First-principles data

## Al3PtMg3Ge2 (P-62m)
r2SCAN results
volume: 17.5 Å³/atom

## RuCoCr2 (Pmmm)
r2SCAN results
volume: 12.8 Å³/atom

## AlIn2P2As (P3m1), biaxially strained by +1.6% in the (0001) plane
r2SCAN results
volume: 25.3 Å³/atom

## YCo3 (Cmcm)
r2SCAN results
volume: 14.7 Å³/atom
measured: YCo3 (R-3m): volume = 14.77 Å³/atom (diffraction)

## SrAlSiN3 (P21)
HSE06 results
volume: 12.2 Å³/atom

## NbTeSe2 (P2/m)
r2SCAN+rVV10 results
volume: 25.7 Å³/atom

## RbLi2Sb (R-3m)
PET-MAD-S 1.6 (machine-learned potential) results
volume: 30.1 Å³/atom

## Cr2HfSiC4 (P3m1)
optPBE-vdW results
volume: 11.8 Å³/atom

## ZnCo (P4/mmm)
r2SCAN results
volume: 12.1 Å³/atom

## ZnLaSi (P-6m2), biaxially strained by +3% in the (0001) plane
HSE06 results
volume: 23.7 Å³/atom

## Sr3ZnNb2O9 (P-3m1)
r2SCAN results
volume: 13.0 Å³/atom

## Cu3Au5 (I4mm), under 4 GPa
MACE-MPA-0 (machine-learned potential) results
volume: 15.5 Å³/atom